First-principles data

* NiGaS2 [I212121]: HSE06 calculated energy band gap 1.4 eV
* ErAsO4 [I41/amd]: HSE06 (remark: 4f levels left out) calculated energy band gap 6.1 eV
* Sc2SSe2 [Immm]: HSE06 calculated energy band gap 1.3 eV
* NiPtO3 [R-3]: PBEsol+DMFT (remark: not the ground state) calculated energy band gap 2.3 eV
* SrMgOsO6 [P312]: HSE06 calculated energy band gap 2.4 eV
* CsIn4Cl5 [C2/m]: HSE06 calculated energy band gap 2.6 eV
* SiGe3N4O2 [P1], +4.5% biaxial strain in the (001) plane, other dimensions held: HSE06 calculated energy band gap 4.1 eV
* barium metatitanate (BaTiO3) [Amm2]: r2SCAN calculated energy band gap 2.7 eV [expt.: BaTiO3 (tetragonal, P4mm): band gap 3.3 eV]
* Ti3VC2P2 [P3m1]: HSE06 calculated energy band gap 0.0 eV
* PdPt2Ag [P4/mmm]: r2SCAN calculated energy band gap 0.0 eV
* hafnium zirconate (HfZrO4) [P21/c]: HSE06 calculated energy band gap 5.4 eV
* Ti2GeO6 [Fddd]: HSE06 calculated energy band gap 4.1 eV
* CuAl0.5Sc0.5O2 [P63/mmc], randomly mixed alloy: HSE06 calculated energy band gap 3.6 eV
* YbTiSbO6 [P312]: HSE06 calculated energy band gap 4.5 eV
* K5Cl4F [I4/mmm]: HSE06 calculated energy band gap 6.3 eV
* BiSbSe3 [Pnma]: HSE06 calculated energy band gap 1.4 eV
* Ni2CuAl3 [Cmmm], at 10 GPa: r2SCAN calculated energy band gap 0.0 eV
* Cu16CdGa15Se16S15I [P1]: r2SCANh calculated energy band gap 1.5 eV
* InCrVCl6 [P312]: HSE06 calculated energy band gap 1.5 eV
* LiAg2CuCl6 [P1]: HSE06 calculated energy band gap 0.8 eV
* Li3GdAs2 [P-3m1]: PBE0 (remark: doubtful) calculated energy band gap 0.9 eV
* Pd4GaAs [Pnma]: HSE06 calculated energy band gap 0.0 eV
* Pb3CdTe4 [R-3m]: HSE06 calculated energy band gap 0.8 eV
* Rb2S5 [P212121]: r2SCAN+rVV10 calculated energy band gap 2.0 eV
* pyrite-type osmium(IV) sulfide, on the r2SCAN structure: B3LYP calculated energy band gap 1.2 eV [expt.: optical gap 2.0 eV (298 K)]
* Ga3AlN4 [R3m], +0.8% uniaxial strain along [11-20]: PBEsol calculated energy band gap 2.1 eV [expt.: Al0.25Ga0.75N (alloy): optical gap 4.2 eV (film, nanostructure, 10 K, approximate absorption edge, waveguide layer in GaN quantum dot heterostructure, photoluminescence excitation)]
* MgZn2O3 [P-3m1]: mBJ calculated energy band gap 3.4 eV [expt.: MgZn2O3 (alloy, P63mc): band gap 3.99 eV (film, optical transmission)]